First-principles data

With r²SCAN, we obtain for orthorhombic In6 Y5 (No. 71) an average QTAIM charge of Y of 1.42 e and an average QTAIM charge of In of -1.18 e.
Calculations on La2Ni3Ga (P63/mmc) with r²SCAN yield a volumetric mass density of 7.16 g cm⁻³, an energy relative to competing phases of 57 meV per atom, a cohesive energy Ec of 4.50 eV per atom and a DOS at EF of 0.80 per eV per atom.
Calculations on substitutional Si on the B site (Si_B) in huntite-type NdGa3(BO3)4 (9e site at (0.44, 0, 0.5), most favorable growth conditions for the defect) with r2SCAN with HSE06 band edges (remark: further charges may be stable) yield a formation energy at the VBM for charge state +1 of -1.96 eV and a formation energy at the VBM for charge state -1 of 7.88 eV.
Calculations on Gd6MoO12 (R-3) (at 300 K) with r²SCAN yield a lattice thermal conductivity of 3.3 W/mK, an isotopically pure κph of 3.3 W/mK, a lattice contribution to the thermal conductivity with 100 nm grains of 2.3 W/mK, a thermal diffusivity of the lattice of 1.4 mm²/s, an isochoric heat capacity Cv of 2.39 MJ/(m³ K) and a specific-heat-weighted anharmonic phonon linewidth in percent of frequency of 3.1.
Calculations on tetragonal Ag1 Au2 In1 (No. 123) with MGGAC yield a mean density of states in a window of roughly ±0.2 eV centred on EF of 0.244 states/eV per atom and an avg. Fermi velocity vF of 13.04 10⁵ m/s.
With r²SCAN, we obtain for Rb2ZrSi2O7 (P21/m) a 4p orbital population per Rb atom (occupied states) of 6.0, a centroid of the occupied Rb 4p PDOS (E_VBM = 0) of -8.97 eV, a 4d orbital population per Zr atom (occupied states) of 1.8, a centroid of the occupied Zr 4d PDOS (E_VBM = 0) of -3.27 eV, a 3p orbital population per Si atom (occupied states) of 0.9 and a centroid of the occupied Si 3p PDOS (E_VBM = 0) of -3.99 eV.
Calculations on hexagonal perovskite BaNiO3 (-1% [0001] uniaxial strain) with HISS+SOC yield a frequency of the lowest Γ-point optical mode (negative values denote imaginary frequencies) of 33.05 cm⁻¹.
With r²SCAN, we obtain for monoclinic ZrO2 (P21/c) (-3% uniaxial strain along [001]) a maximum first-shell O–neighbour separation r_max of 2.232 Å and a mean ε_trans of 0.521 %.
With r²SCAN, we obtain for D023-ZrGa3 a 4d orbital population per Zr atom (occupied states) of 3.4, a Zr 4d-band center vs. EF (occupied states) of -2.64 eV, a 4s orbital population per Ga atom (occupied states) of 1.0, a Ga 4s-band center vs. EF (occupied states) of -6.66 eV, a 4p orbital population per Ga atom (occupied states) of 2.0 and a Ga 4p-band center vs. EF (occupied states) of -3.96 eV.
With HSE06, we obtain for the N–B complex (N_O–B_Mg) in rock-salt MgO (remark: B_Mg–N_O(+4) has rearranged away from the named sites; B_Mg–N_O(+4) may not be converged; shallow levels aren't counted) a most positive stable net charge of 4 e.
Calculations on C11b HfPd2 with r²SCAN yield a Re εr at 633 nm wavelength of 5.5 and an absorptive part ε2 of the complex permittivity for 633 nm light of 9.0.
Calculations on rhombohedral Co2 F6 Mg1 (No. 146) with r2SCAN+U yield a maximum local spin magnetic moment μ_spin within a sphere of 2.65 μ_B.
Calculations on monoclinic ordered Hf1.5Zr0.5N (No. 12) with r²SCAN yield an elastic stiffness constant C11 of 334 GPa, an elastic stiffness constant C12 of 63.4 GPa, an elastic stiffness constant C13 of 158 GPa, an elastic stiffness constant C22 of 359 GPa, an elastic stiffness constant C23 of 108 GPa and an elastic stiffness constant C33 of 266 GPa.
Calculations on palladium(001) on yttrium orthosilicate (001) with r2SCAN+rVV10 (remark: this method failed a lab check: a work of adhesion's change between two substrates) yield a W_sep of 1.13 J/m², a min(W_sep, 2γ_metal) of 1.13 J/m² and a contact angle θ of 117 degrees.
With r2SCAN+rVV10 shifted to the HSE06 gap, we obtain for hexagonal Cs1 Po2 Sc1 (No. 194) a refractive index n (λ → ∞) of 2.83, an ε∞ of 8.02, a refractive index n (λ = 589 nm) of 3.57, a static electronic birefringence of 0.238, an optical birefringence at 589 nm of 0.572 and a direct absorption onset at α = 1 μm⁻¹ of 1.86 eV.
With r²SCAN, we obtain for rhombohedral Ba1 In4 Ir1 Pd2 (No. 166) a color coordinate L* of 76, a CIE a* of 2, a CIE b* of 17 and a CIE 1976 a,b chroma of 18.
With GGA-PBEsol, we obtain for the (010) surface of Ca2PbSnO6 (P21/c) (11.6 Å film) a computed minimum direct band gap of 1.005 eV.
With GGA-PBEsol, we obtain for monoclinic ordered Sn0.375Si0.125Ge0.5 (No. 8) (uniaxially strained by +3% along [001], zero transverse strain) a frequency of the lowest Γ-point optical mode (negative values denote imaginary frequencies) of 38.48 cm⁻¹.
Calculations on Au(111) on KBr(001) (rock salt structure) with r2SCAN+rVV10 with HSE06 band edges yield a Schottky barrier Φn of 3.19 eV.
With PBEsol+DMFT, we obtain for epsilon-CoSi (-1.5% [111] uniaxial strain) a largest lasting magnetic moment of any d shell in the paramagnetic regime of 0.065 μ_B, a maximum equal-time d-shell moment of 1.312 μ_B and a quasiparticle mass enhancement factor m*/mb of 1.270.
With r2SCAN+rVV10, we obtain for 78.6Al2O3–21.4TiO2 glass (mol%) (remark: a learned potential made the glass; this method failed its lab check; its conductivities tend to be low) an Allen–Feldman (AF) thermal conductivity at T = 300 K of 1.52 W/mK and a thermal diffusivity a (T = 300 K) of 0.605 mm²/s.
With HSE06, we obtain for BaYGe2 (Cmcm) a mean density of states in a window of roughly ±0.2 eV centred on EF of 0.604 states/eV per atom.
Calculations on tetragonal Ba1 Cu1 F1 S1 (No. 129) with RPBE yield a lattice parameter along the a axis of 4.191 Å and a c-axis length of 9.228 Å. When it is measured, a = 4.123, c = 9.033 Å.
Calculations on P63/mmc La(0001) on P63/m Nb3S4(10-10) with r2SCAN+rVV10 yield a W_sep of 2.46 J/m², a smallest cross-interface atomic separation of 2.76 Å and a contact potential difference Φ(La) − Φ(Nb3S4) of -0.277 eV.